{"compound": "Br1 Np1 O1", "space_group": "R-3m, No. 166", "method": "HSE06", "calculated smallest direct band-gap energy E_g,dir [eV]": 2.33}
{"compound": "B2 K3 O6 Y1", "space_group": "P-3m1, No. 164", "method": "HSE06", "calculated smallest direct band-gap energy E_g,dir [eV]": 4.60, "bandgap calculated with spin–orbit coupling (SOC) [eV]": 4.60}
{"compound": "BeSiPON3", "space_group": "P21/m", "method": "HSE06", "calculated smallest direct band-gap energy E_g,dir [eV]": 4.77}
{"compound": "gallium telluride Ga2Te3", "space_group": "Cmcm, No. 63", "method": "r2SCAN+rVV10", "calculated smallest direct band-gap energy E_g,dir [eV]": 0.47}
{"compound": "Sr2FeTaO6", "space_group": "P21/c", "method": "r2SCAN+U", "calculated smallest direct band-gap energy E_g,dir [eV]": 2.70, "observed": "Sr2FeTaO6 (alloy, Pnma): band gap = 2.08 eV (nanostructure, diffuse reflectance)"}
{"compound": "iron scandium fluoride FeScF5", "space_group": "P21/c, No. 14", "method": "r2SCAN+U", "calculated smallest direct band-gap energy E_g,dir [eV]": 3.54}
{"compound": "wurtzite LiI", "method": "HSE06", "calculated smallest direct band-gap energy E_g,dir [eV]": 5.48, "observed": "LiI (P63mc): optical gap = 6.12 eV (film, exciton spectrum)"}
{"compound": "Ag1 P2 S6 Sb1", "space_group": "P-1, No. 2", "method": "r2SCAN+rVV10", "calculated smallest direct band-gap energy E_g,dir [eV]": 1.56, "bandgap calculated with spin–orbit coupling (SOC) [eV]": 1.33}
{"compound": "KB3S5", "space_group": "P1", "method": "HSE06", "calculated smallest direct band-gap energy E_g,dir [eV]": 3.58}
{"compound": "sodium yttrium bismuth selenide Na3YBi2Se6", "space_group": "C2/m, No. 12", "method": "HSE06", "calculated smallest direct band-gap energy E_g,dir [eV]": 2.65, "bandgap calculated with spin–orbit coupling (SOC) [eV]": 1.75, "calculated smallest direct gap including spin–orbit coupling (SOC) [eV]": 2.03}
{"compound": "zinc tungsten nitride ZnWN2", "space_group": "P63/mmc, No. 194", "method": "GW (G0W0 from r2SCAN)", "calculated smallest direct band-gap energy E_g,dir [eV]": 2.25, "spectral weight of the quasiparticle peak at the VBM": 0.78, "quasiparticle weight at the conduction band minimum": 0.80, "bandgap calculated with spin–orbit coupling (SOC) [eV]": 0.82, "calculated smallest direct gap including spin–orbit coupling (SOC) [eV]": 2.22}
{"compound": "palladium sulfide PdS2", "space_group": "R-3m, No. 166", "method": "HSE06", "calculated smallest direct band-gap energy E_g,dir [eV]": 1.39}
{"compound": "As2 Cl9 Rb3", "space_group": "P-3m1, No. 164", "method": "r2SCAN+rVV10", "calculated smallest direct band-gap energy E_g,dir [eV]": 2.52}
{"compound": "sodium magnesium sulfide Na2MgS2", "space_group": "Ibam, No. 72", "method": "r2SCAN", "calculated smallest direct band-gap energy E_g,dir [eV]": 3.45}
{"compound": "francium lithium arsenide FrLi2As", "space_group": "Pmmn, No. 59", "method": "HSE06", "calculated smallest direct band-gap energy E_g,dir [eV]": 0.98, "bandgap calculated with spin–orbit coupling (SOC) [eV]": 0.96, "calculated smallest direct gap including spin–orbit coupling (SOC) [eV]": 0.96}
{"compound": "Ni(ClO4)2", "space_group": "R-3", "method": "r2SCAN+rVV10", "calculated smallest direct band-gap energy E_g,dir [eV]": 3.11}
{"compound": "Dy-211 (BaDy2CuO5)", "method": "HSEsol", "remark": "4f levels left out", "calculated smallest direct band-gap energy E_g,dir [eV]": 3.68}
{"compound": "ordered Zr0.5Ti0.5RhSb", "space_group": "Pm, No. 6", "method": "r2SCAN", "calculated smallest direct band-gap energy E_g,dir [eV]": 1.14, "bandgap calculated with spin–orbit coupling (SOC) [eV]": 1.02}
{"compound": "dysprosium platinum fluoride DyPtF7", "space_group": "P21/c, No. 14", "method": "HSE06", "remark": "4f levels left out", "calculated smallest direct band-gap energy E_g,dir [eV]": 4.63, "bandgap calculated with spin–orbit coupling (SOC) [eV]": 4.43, "calculated smallest direct gap including spin–orbit coupling (SOC) [eV]": 4.43}
{"compound": "K4Nb2S11", "space_group": "Pca21", "system": "on the r2SCAN+rVV10 structure", "method": "TASK", "calculated smallest direct band-gap energy E_g,dir [eV]": 2.00}
{"compound": "lithium chromium selenide LiCr5Se8", "space_group": "Cm, No. 8", "method": "HSE06", "calculated smallest direct band-gap energy E_g,dir [eV]": 1.18}
{"compound": "orthorhombic Bi2Se3", "space_group": "Pnma", "method": "HSE06", "calculated smallest direct band-gap energy E_g,dir [eV]": 1.54, "bandgap calculated with spin–orbit coupling (SOC) [eV]": 1.00, "observed": "Bi2Se3 (tetradymite, R-3m): band gap = 0.27 eV (298 K)"}
{"compound": "C15H20O3", "space_group": "Cc", "method": "r2SCAN+rVV10", "calculated smallest direct band-gap energy E_g,dir [eV]": 3.96}
{"compound": "Ag2 La1 Sb1 Se4", "space_group": "Imma, No. 74", "method": "r2SCAN+rVV10", "calculated smallest direct band-gap energy E_g,dir [eV]": 0.85, "bandgap calculated with spin–orbit coupling (SOC) [eV]": 0.33}